Values from experiment

## CePd2Al2 (tetragonal CaBe2Ge2 type, P4/nmm, Z = 2, powder X-ray diffraction)
Experimental results
cell volume: 192 Å³

## NaMnVO4 (Pnma, Z = 4, 293 K, diffraction)
Experimental results
cell volume: 350 Å³

## Mo (bcc, Im-3m, 2 atoms per cell, 293 K)
Experimental results
cell volume: 31 Å³

## Al(VS2)4 (F-43m, 52 atoms per cell, single crystal, single-crystal X-ray diffraction)
Experimental results
cell volume: 909 Å³

## Li3VO4 (Pmn21, 16 atoms per cell, powder X-ray diffraction)
Experimental results
cell volume: 172 Å³

## BaSe (Fm-3m, Z = 4, quoted experimental value)
Experimental results
cell volume: 287 Å³

## ThB4 (UB4 type, P4/mbm, 20 atoms per cell, ceramic, hot-pressed)
Experimental results
cell volume: 217 Å³

## LaZn5 (Zn5Ca type, P6/mmm, 6 atoms per cell)
Experimental results
cell volume: 108 Å³

## Mg2Si (C1, Fm-3m, 12 atoms per cell)
Experimental results
cell volume: 250 Å³

## Rb2BaPt2C8N8 (P4/mmm, 21 atoms per cell, 298 K, diffraction)
Experimental results
cell volume: 423 Å³

## RbH2PO4 (H2_2, I-42d, 32 atoms per cell)
Experimental results
cell volume: 422 Å³

## Tl2Ba2CaCu2O8 (Tl2212, I4/mmm, 30 atoms per cell, oxygen content 8+δ)
Experimental results
cell volume: 435 Å³

## Eu2TeO2 (I4/mmm, Z = 2, diffraction)
Experimental results
cell volume: 199 Å³

## NbN (hexagonal, P63/mmc, 4 atoms per cell)
Experimental results
cell volume: 42 Å³

## SiC4N4H10 (P21, Z = 2, 133 K, diffraction)
Experimental results
cell volume: 400 Å³

## C3H6O4NS (P-1, 60 atoms per cell, 100 K, diffraction)
Experimental results
cell volume: 577 Å³

## CdSnO3 (ilmenite, R-3, hexagonal axes, Z = 6, 298 K)
Experimental results
cell volume: 385 Å³

## AlLi (δ (B32), Fd-3m, Z = 8)
Experimental results
cell volume: 260 Å³

## Cs2AgBiCl6 (Fm-3m, Z = 4, single crystal, 293 K, single-crystal X-ray diffraction)
Experimental results
cell volume: 1240 Å³

## B (R-3m, hexagonal axes, 315 atoms per cell, 297 K, diffraction)
Experimental results
cell volume: 2470 Å³

## RbCr5S8 (C2/m, Z = 2, diffraction)
Experimental results
cell volume: 515 Å³

## KMn2Zn3Si12O30 (P6cc, 96 atoms per cell, diffraction)
Experimental results
cell volume: 1360 Å³

## NaMnFeF6 (P321, Z = 3, 295 K)
Experimental results
cell volume: 354 Å³

## H5C2SN3O (P21/c, 48 atoms per cell, 90 K, diffraction)
Experimental results
cell volume: 500 Å³

## EuB2Rh3 (P6/mmm, 6 atoms per cell, diffraction)
Experimental results
cell volume: 79 Å³

## EuTl3 (Pm-3m, Z = 1, diffraction)
Experimental results
cell volume: 105 Å³

## Cs2TeCl6 (Fm-3m, 36 atoms per cell)
Experimental results
cell volume: 1140 Å³

## Sr2LiScB4O10 (P21/c, 72 atoms per cell, diffraction)
Experimental results
cell volume: 798 Å³

## C4H10N3O2S (P-1, 40 atoms per cell, 298 K, diffraction)
Experimental results
cell volume: 376 Å³

## SrTi2O5 (Cmm2, 64 atoms per cell, diffraction)
Experimental results
cell volume: 1580 Å³

## In (tetragonal, I4/mmm, 2 atoms per cell, 298 K)
Experimental results
cell volume: 52 Å³

## Ba2CoGe2O7 (tetragonal, isostructural to Ba2CuGe2O7, P-421m, Z = 2, single crystal, 10 K, neutron diffraction)
Experimental results
cell volume: 392 Å³